Computed values

## As2O8Pb3 [#166]
r2SCAN results
E_f: -1.4 eV/atom
experiment: As2O8Pb3 (phase not stated): formation enthalpy = -1780.2 kJ/mol (single crystal, 298.15 K)

## CaInSn2 [#123]
PBEsol results
crystallographic density Dx: 6.39 g cm⁻³
N(EF): 0.55 per eV per atom

## cubic Br3CsPb [#221]
SevenNet-l3i5 (machine-learned potential) results
lowest zone-center optical phonon frequency (negative if imaginary): 14.10 1/cm

## Cs3LuBr6 [R-3]
r²SCAN0 results
E_f: -2.2 eV/atom

## 1T-SnSe2 [P-3m1], sheet, 2 layers
PBE+D3(BJ) results
cleaving energy: 0.4 J/m^2

## ZrOS [P213], no spin
r²SCAN+rVV10 results
crystallographic density Dx: 4.98 g cm⁻³
cohesive energy Ec: 6.81 eV/atom
experiment: ZrOS (cubic, P213): density = 4.87 g/cm³

## OsSbTa [#216]
r2SCAN results
crystallographic density Dx: 13.78 g cm⁻³
cohesive energy Ec: 6.55 eV/atom

## BaBiCu [#194]
r²SCAN+rVV10 results
E_f: -0.7 eV/atom

## HgRb2SnTe4 [#121]
r²SCAN+rVV10 results
volume: 36 Å³/atom
experiment: volume = 35.31 Å³/atom (100 K, diffraction)

## AlBNP [#156], -1.5% uniaxial strain along [1-100], other dimensions held
PET-MAD-S 1.6+D3(BJ) (machine-learned potential) results
strain energy: 3.008 meV per atom
uniaxial stress (tension positive): -5.686 GPa

## face-centered cubic Zr
PBEsol results
electron-phonon coupling constant λ: 1.300
electronic mean free path ℓ at 300 K: 1.959 nm
experiment: Zr (hcp, P63/mmc): electron–phonon coupling constant = 0.41 (by McMillan's formula, Coulomb pseudopotential taken as 0.13)

## Hf9Li2Mg4N14 [#164]
a learned potential, quasi-harmonic to first order, on a structure that the potential relaxed and DFT didn't results
direction-averaged linear CTE at 300 K (MLIP): 8.1 10⁻⁶/K
MLIP-predicted mean CLTE, 300 K to 1000 K: 9.6 10⁻⁶/K
Grüneisen parameter γ at 300 K (MLIP): 1.69
constant-volume temperature derivative of pressure at 300 K from a machine-learned force field: 4.79 MPa/K
linear thermal expansion coefficient along the a axis at 300 K from a machine-learning potential: 7.4 10⁻⁶/K
linear thermal expansivity parallel to b at T = 300 K (machine-learned force field): 7.4 10⁻⁶/K